Laboratory data

According to lab measurements, CaV3O7 (Pnma, Z = 4, 162 K, diffraction) has a cell volume of 571 Å³.